DFT results

At the r2SCAN+rVV10 level, a cubic FeNi3 (111)/fcc Au (111) junction shows an interfacial work of separation of 3.13 J m-2, a closest atomic contact across the interface of 2.50 Å and a ΔΦ (FeNi3 relative to Au) of -0.195 eV. At the r²SCAN level, Rb3Tl2O4 in C2/c, no. 15 shows an electric field gradient Vzz at Tl of -20.0 ×10²¹ V/m² and a ηQ(Tl) of 0.75. At the HSE level, the Zr_{Cu} defect in KCuZrS3 in Cmcm, no. 63 (remark: further charges may be stable) shows a (3+/2+) CTL above the VBM of 1.00 eV, a (3+/2+) CTL below the CBM of 0.49 eV, a (2+/+) CTL above the VBM of 1.17 eV and a (2+/+) CTL below the CBM of 0.31 eV. At the HSE06+D3 level, Sn12PoS23 in R3 shows a calculated energy gap of 1.76 eV. According to PET-OMat-S (machine-learned potential), Fe5NiAl6 in Cmmm, no. 65 has a Hill-averaged shear modulus GH of 84.30 GPa, an aggregate Young's modulus Y (VRH) of 216.3 GPa, a polycrystalline Poisson's ratio ν (Hill average) of 0.283, a speed of sound (longitudinal, polycrystalline) of 6.905 km/s, a transverse wave speed cT in a polycrystalline solid of 3.800 km/s and a ΘD (elastic) of 553.1 K. At the HSE level, BaYCoMnO5 in Cm shows a calculated energy gap of 0.00 eV. At the derived from the RPA on the volume (on r2SCAN's orbitals) level, SrLa4H10 in R-3m shows a mass density ρ within the random phase approximation (RPA) of 4.797 g/cc. According to r²SCAN, Sr4AlIrO8 in P2_1/c, no. 14 has an Al 3p electron count per atom (filled states) of 0.7, an aluminum 3p band centre (filled states only, Fermi level at zero) of -3.45 eV, an Ir 5d electron count per atom (filled states) of 6.4, an iridium 5d band centre (filled states only, Fermi level at zero) of -4.59 eV, an O 2p electron count per atom (filled states) of 5.2 and an oxygen 2p band centre (filled states only, Fermi level at zero) of -3.01 eV. At the r2SCAN+rVV10 level, a tetragonal CdGeAs2 (110)/orthorhombic BaMgF4 (010) junction shows an interfacial work of separation of 0.45 J m-2, a closest atomic contact across the interface of 2.44 Å and an interface dipole Δ of 0.51 eV. At the HSE06+BSE level, MgV2O6 in C2/m, no. 12 shows a binding energy of the first direct exciton of 1.963 eV, an EX (lowest bright state) of 2.332 eV and a photon energy at which the absorption coefficient reaches 10 μm⁻¹ of 3.291 eV. At the r2SCAN+rVV10 level, ZrW2O8 in C2/m shows a K/μ of 1.07, a compressional wave velocity of 3.49 km/s, a shear-wave speed cs of 2.25 km/s, a Debye sound velocity vD of 2.47 km/s, a TD of 303 K and a minimum lattice contribution to the thermal conductivity of 0.76 W/(m K). Experiment gives ZrW2O8 (P213) a Debye temperature of 311 K (calorimetric, low-temperature heat capacity). According to r²SCAN, Ti2Rh2Co2ZnAl in P-4m2, no. 115 has a crystallographic density Dx of 8.178 g/cc, an average nearest-neighbor distance ⟨dNN⟩ of 2.558 Å, a lattice parameter a of 4.186 Å, a lattice constant c of 5.929 Å and a Rh-site bond length averaged over the 8 nearest neighbours of 2.565 Å. According to r2SCAN+rVV10, (H3O)2SiF6·2H2O in P2_1/c, no. 14 has an average volume per atom of 8.4 Å3/atom. According to r²SCAN, SrPd2Ge in R-3m has a ħω_p (intraband, unscreened) of 6.32 eV, a smallest eigenvalue of the unscreened plasma frequency tensor of 2.33 eV, a lowest plasmon energy of 10.52 eV, a quasi-static Q_LSPR (−ε1/ε2) at 633 nm of 0.62, a solar absorptivity of the opaque material of 37 % and a visible transmittance T_vis at a film thickness of 10 nm of 50 %. At the r²SCAN level, Ru5GeSi4 in P4/mmm shows a Fermi-level density of states of 0.14 per eV per atom. According to SevenNet-l3i5 (machine-learned potential), ZrNb3C4 in I4/mmm, no. 139 has a formation energy per atom of -0.62 eV atom⁻¹. According to r²SCAN, Mg2ZrIn in P4/mmm, no. 123 has a spectral reflectance R(λ) at 450 nm of 46 %, a spectral reflectance R(λ) at 550 nm of 50 %, a spectral reflectance R(λ) at 633 nm of 52 % and a spectral reflectance R(λ) at 650 nm of 52 %. At the r²SCAN level, La3Co2Ni4 in C2/m shows a shear elastic modulus of 29.4 GPa, a Young's modulus E of 79.2 GPa, a Poisson's ratio (μ) of 0.35, a crystallographic density Dx of 7.30 g/cc, a bulk modulus under hydrostatic loading of 85.6 GPa and a universal elastic anisotropy index of 0.25. According to r²SCAN, TbBS3 in Pna2_1, no. 33 has an elastic stiffness C11 of 96.8 GPa, an elastic stiffness C12 of 50.0 GPa, an elastic stiffness C13 of 49.3 GPa, an elastic stiffness C22 of 74.6 GPa, an elastic stiffness C23 of 45.6 GPa and an elastic stiffness C33 of 103 GPa. At the WC level, Nb5Ir4Pd in P4/mmm, no. 123 shows a density of states within about 0.2 eV of the Fermi energy of 0.827 states/eV per atom. At the r²SCAN level, TaNbO2N2 in C2/m, no. 12 shows a Ta 5d electron count per atom (filled states) of 2.4, a centroid of the occupied Ta 5d PDOS (E_VBM = 0) of -3.93 eV, a Nb 4d electron count per atom (filled states) of 2.7, a centroid of the occupied Nb 4d PDOS (E_VBM = 0) of -3.41 eV, an O 2p electron count per atom (filled states) of 4.9 and a centroid of the occupied O 2p PDOS (E_VBM = 0) of -3.18 eV. According to r2SCAN with HSE06 band edges, Mg vacancy in Bi2MgO5 in Pbca (remark: further charges may be stable) has a zero-phonon energy for hole capture at a centre of charge +2 of 0.96 eV and a classical barrier height Eb for nonradiative h⁺ capture at q = +2 of 0.05 eV. At the r2SCAN+rVV10 shifted to the HSE06 gap level, In2TeSe in P-6m2 shows a calculated E_onset − Eg of 0.06 eV, a direct optical absorption onset E_onset at 10 μm⁻¹ of 2.88 eV, a linear absorption coefficient (direct transitions, 589 nm) of 3.3 per μm and a theoretical maximum power conversion efficiency of a 0.5 μm thick solar cell from direct absorption of 20.3 %. At the r²SCAN level, an YGa6/GaSb (001) Schottky contact shows a specific interface energy γi of -0.07 J m-2.